With r2SCAN meta-GGA, we obtain for Cr2Ag2O7 (C2/m, monoclinic) a pressure derivative of the band gap of -51.4 meV/GPa, a calculated V(dE_g/dV) of 2.61 eV and a bulk modulus of 50.7 GPa.
Calculations on NaCaP3O9 (P-1) with r2SCAN meta-GGA yield a pressure derivative of the band gap of 62.3 meV/GPa, a calculated V(dE_g/dV) of -3.57 eV, a calculated derivative of the smallest direct gap with respect to ln V of -3.91 eV and a bulk modulus of 57.3 GPa.
Calculations on spinel MgGa2O4 (Fd-3m) with r2SCAN meta-GGA yield a pressure derivative of the band gap of 45.4 meV/GPa, a calculated V(dE_g/dV) of -8.46 eV, a calculated derivative of the smallest direct gap with respect to ln V of -8.46 eV and a bulk modulus of 186 GPa. In the lab, it shows a bulk modulus of 192 GPa (spinel, single crystal, 298 K, derived from measured elastic stiffnesses).
Calculations on C8H6AgN3 (P21/c, monoclinic) with r²SCAN+rVV10 yield a pressure derivative of the band gap of -141 meV/GPa, a calculated V(dE_g/dV) of 2.15 eV and a bulk modulus of 15.3 GPa.
Calculations on PbCaF6 (Fm-3m, cubic) with r2SCAN meta-GGA yield a pressure derivative of the band gap of 98.1 meV/GPa, a calculated V(dE_g/dV) of -5.58 eV, a calculated derivative of the smallest direct gap with respect to ln V of -5.58 eV and a bulk modulus of 56.9 GPa.
With r²SCAN+U, we obtain for NiMnO3H (Cmc21, orthorhombic) a pressure derivative of the band gap of 6.6 meV/GPa, a calculated V(dE_g/dV) of -0.95 eV, a calculated derivative of the smallest direct gap with respect to ln V of -1.16 eV, a fractional change in magnetic moment per fractional change in volume of 0.16 and a bulk modulus of 143 GPa.
Calculations on KPO3NH3 (P21/c, monoclinic) with r2SCAN meta-GGA yield a pressure derivative of the band gap of 111 meV/GPa, a calculated V(dE_g/dV) of -3.54 eV, a calculated derivative of the smallest direct gap with respect to ln V of -3.71 eV and a bulk modulus of 32.0 GPa.
With r²SCAN+rVV10, we obtain for CrPS4 (P-1, triclinic) a pressure derivative of the band gap of -41.5 meV/GPa, a calculated V(dE_g/dV) of 0.63 eV, a calculated derivative of the smallest direct gap with respect to ln V of 0.08 eV, a fractional change in magnetic moment per fractional change in volume of 0.07 and a bulk modulus of 15.2 GPa.
Calculations on Ruddlesden–Popper Al2Dy2SrO7 with r2SCAN meta-GGA (remark: 4f levels left out) yield a pressure derivative of the band gap of -1.0 meV/GPa, a calculated V(dE_g/dV) of 0.20 eV, a calculated derivative of the smallest direct gap with respect to ln V of 1.13 eV and a bulk modulus of 193 GPa. In experiments on it, the bulk modulus is 188 GPa (polycrystal, sound velocity).
Calculations on Hg3Tl2S4 (C2/c, monoclinic) with r²SCAN+rVV10 yield a pressure derivative of the band gap of -65.3 meV/GPa, a calculated V(dE_g/dV) of 1.68 eV, a calculated derivative of the smallest direct gap with respect to ln V of 1.83 eV and a bulk modulus of 25.7 GPa.
Calculations on ZnNaKO2 (C2/c, monoclinic) with r2SCAN meta-GGA yield a pressure derivative of the band gap of 56.6 meV/GPa, a calculated V(dE_g/dV) of -3.38 eV, a calculated derivative of the smallest direct gap with respect to ln V of -3.38 eV and a bulk modulus of 59.6 GPa.
Calculations on NbCrGaO6 (P42nm, tetragonal) with r²SCAN+U yield a pressure derivative of the band gap of 5.6 meV/GPa, a calculated V(dE_g/dV) of -1.32 eV, a calculated derivative of the smallest direct gap with respect to ln V of -1.43 eV, a fractional change in magnetic moment per fractional change in volume of 0.81 and a bulk modulus of 235 GPa.
Calculations on Sr2Sb2O7 (Imma) with r2SCAN meta-GGA yield a pressure derivative of the band gap of 52.8 meV/GPa, a calculated V(dE_g/dV) of -7.86 eV, a calculated derivative of the smallest direct gap with respect to ln V of -8.40 eV and a bulk modulus of 149 GPa.
Calculations on AgYTeSe (Cmm2, orthorhombic) with r²SCAN+rVV10 yield a pressure derivative of the band gap of -18.0 meV/GPa, a calculated V(dE_g/dV) of 0.97 eV, a calculated derivative of the smallest direct gap with respect to ln V of 0.97 eV and a bulk modulus of 53.6 GPa.
With r2SCAN meta-GGA, we obtain for MgCa2AsP (Cmc21, orthorhombic) a pressure derivative of the band gap of -84.5 meV/GPa, a calculated V(dE_g/dV) of 3.94 eV, a calculated derivative of the smallest direct gap with respect to ln V of 3.26 eV and a bulk modulus of 46.6 GPa.
With r2SCAN meta-GGA, we obtain for Hf2La3O4N3 (Imm2, orthorhombic) a pressure derivative of the band gap of -15.1 meV/GPa, a calculated V(dE_g/dV) of 2.27 eV, a calculated derivative of the smallest direct gap with respect to ln V of 2.27 eV and a bulk modulus of 151 GPa.
Calculations on Er4Si2O7S3 (I41/amd, tetragonal) with r2SCAN meta-GGA (remark: 4f levels left out) yield a pressure derivative of the band gap of 0.4 meV/GPa, a calculated V(dE_g/dV) of -0.06 eV, a calculated derivative of the smallest direct gap with respect to ln V of -0.06 eV and a bulk modulus of 136 GPa.
With r2SCAN meta-GGA, we obtain for ScCuAs2O7 (C2, monoclinic) a pressure derivative of the band gap of 4.6 meV/GPa, a calculated V(dE_g/dV) of -0.52 eV, a calculated derivative of the smallest direct gap with respect to ln V of -0.84 eV and a bulk modulus of 113 GPa.
Calculations on ordered Mg0.75Zn0.25O (Pmmm, orthorhombic) with r2SCAN meta-GGA yield a pressure derivative of the band gap of 38.1 meV/GPa, a calculated V(dE_g/dV) of -6.58 eV, a calculated derivative of the smallest direct gap with respect to ln V of -7.87 eV and a bulk modulus of 173 GPa.
With r²SCAN+rVV10, we obtain for C10H8ClCuN2S (P-1, triclinic) a pressure derivative of the band gap of 15.1 meV/GPa, a calculated V(dE_g/dV) of -0.22 eV, a calculated derivative of the smallest direct gap with respect to ln V of -0.53 eV and a bulk modulus of 14.2 GPa.
With r2SCAN meta-GGA, we obtain for Ti2Sr5N6 (P-1, triclinic) a pressure derivative of the band gap of 51.0 meV/GPa, a calculated V(dE_g/dV) of -4.02 eV, a calculated derivative of the smallest direct gap with respect to ln V of -4.06 eV and a bulk modulus of 78.8 GPa.
Calculations on MnLaSrN4 (P21/m, monoclinic) with r2SCAN meta-GGA yield a pressure derivative of the band gap of 1.3 meV/GPa, a calculated V(dE_g/dV) of -0.08 eV, a calculated derivative of the smallest direct gap with respect to ln V of -0.64 eV and a bulk modulus of 64.8 GPa.